RhRuSb2 (space group P21/m, No. 11), element: Sb / r²SCAN, harmonic, at constant volume / r2SCAN harmonic phonon heat capacity at 298 K 94.8 J/(mol K)
Cd2SSe (space group P3m1, No. 156) / PET-OMAD-S (machine-learned potential) / wavenumber of the lowest-lying optical phonon at the Brillouin zone centre (negative if imaginary) 36.45 1/cm / coefficient of linear expansion at 300 K averaged over the three principal axes 4.573 ppm/°C / linear thermal expansivity normal to the c-axis at 300 K 4.844 ppm/°C / c-axis coefficient of thermal expansion (CTE) at 300 K 4.029 ppm/°C / mean Gruneisen parameter ⟨γ⟩ (300 K) 0.507 / heat capacity Cp at 300 K 94.80 J/(mol K)
CoRbO2 (space group I-42d, No. 122) / harmonic phonons (r²SCAN+U, with PBEsol+U's Born charges) / phonon zero-point energy EZP from r2SCAN with a Hubbard U correction 47.9 meV atom⁻¹ / S_vib (298 K, r2SCAN+U) 117.6 J/(mol K) / phonon heat capacity at 298 K in the harmonic approximation (r2SCAN+U) 84.4 J/(mol K)
Mo2Ta (space group I4/mmm, No. 139) / PBEsol / wavenumber of the lowest-lying optical phonon at the Brillouin zone centre (negative if imaginary) 168.3 1/cm / coefficient of linear expansion at 300 K averaged over the three principal axes 4.845 ppm/°C / linear thermal expansivity normal to the c-axis at 300 K 4.770 ppm/°C / c-axis coefficient of thermal expansion (CTE) at 300 K 4.994 ppm/°C / mean Gruneisen parameter ⟨γ⟩ (300 K) 1.550 / heat capacity Cp at 300 K 71.10 J/(mol K)
Ti2CN (space group R-3m, No. 166), element: Ti / PBEsol, harmonic / ω_upper/ω_lower for the first phonon band gap (PBEsol, 1 if none) 1.14 / E_ZPE from PBEsol phonons 79.7 meV atom⁻¹ / phonon entropy at 298 K calculated with the PBEsol functional 53.6 J/(mol K) / PBEsol titanium phonon band center 287 1/cm / mean force constant of Ti (PBEsol) 251 N/m / PBEsol rms displacement of Ti along one axis at 0 K 0.0367 Å
Pb4TeSe3 (space group Pm-3m, No. 221) / PBEsol / coefficient of linear expansion at 300 K averaged over the three principal axes 24.52 ppm/°C / mean Gruneisen parameter ⟨γ⟩ (300 K) 2.764 / heat capacity Cp at 300 K 208.88 J/(mol K) / S at 298.15 K 423.68 J/(mol K)
vanadium hemicarbide (V2C) (space group P-3m1, No. 164) / PET-OMAD-S (machine-learned potential) / wavenumber of the lowest-lying optical phonon at the Brillouin zone centre (negative if imaginary) 236.4 1/cm / coefficient of linear expansion at 300 K averaged over the three principal axes 5.139 ppm/°C / linear thermal expansivity normal to the c-axis at 300 K 6.421 ppm/°C / c-axis coefficient of thermal expansion (CTE) at 300 K 2.578 ppm/°C / mean Gruneisen parameter ⟨γ⟩ (300 K) 1.180 / heat capacity Cp at 300 K 54.66 J/(mol K) [measured: V2C (phase not stated): heat capacity 55.9 J/(mol K) (298.15 K)]
GaAg2Te2I (space group I-4m2, No. 119), element: Ag / a learned potential, harmonic, on a structure that the potential relaxed and DFT didn't / upper-to-lower edge frequency ratio of the lowest phonon band gap (machine-learning potential, 1 if no gap) 1.11 / zero-point energy from a machine-learned potential 19.6 meV atom⁻¹ / vibrational entropy at 298 K from a machine-learning potential 286.2 J/(mol K) / Ag phonon band center (MLIP) 79 1/cm / one-dimensional root-mean-square displacement of silver at 298 K (MLIP) 0.206 Å
Sn3InIrRu (space group R3m, No. 160) / PET-MAD, harmonic, at constant volume, on a structure that the potential relaxed and DFT didn't / harmonic heat capacity at 298 K by a learned potential 145.2 J/(mol K)
zinc-blende boron monophosphide (BP) (space group F-43m, No. 216) / PET-OMAD-S (machine-learned potential) / coefficient of linear expansion at 300 K averaged over the three principal axes 2.782 ppm/°C / mean Gruneisen parameter ⟨γ⟩ (300 K) 0.613 / heat capacity Cp at 300 K 30.24 J/(mol K) / S at 298.15 K 21.52 J/(mol K) [measured: linear thermal expansion coefficient 3.65 10⁻⁶/K (zincblende), heat capacity 30.25 J/(mol K) (zincblende, 298.15 K), standard entropy 6.4 cal/(mol K) (cubic, 298 K)]
rock-salt rubidium chloride (RbCl) / PBEsol / coefficient of linear expansion at 300 K averaged over the three principal axes 37.17 ppm/°C / mean Gruneisen parameter ⟨γ⟩ (300 K) 1.605 / heat capacity Cp at 300 K 51.62 J/(mol K) / S at 298.15 K 95.06 J/(mol K) [measured: linear thermal expansion coefficient 38.13 10⁻⁶/K (powder, 293 to 463 K, X-ray diffraction), Grüneisen parameter 1.609 (rock salt, 295 K), heat capacity 52.38 J/(mol K) (298 K), standard entropy 95.9 J/(mol K) (298 K)]
B2 CuY / PBEsol / coefficient of linear expansion at 300 K averaged over the three principal axes 12.88 ppm/°C / mean Gruneisen parameter ⟨γ⟩ (300 K) 1.464 / heat capacity Cp at 300 K 50.36 J/(mol K) / S at 298.15 K 86.06 J/(mol K)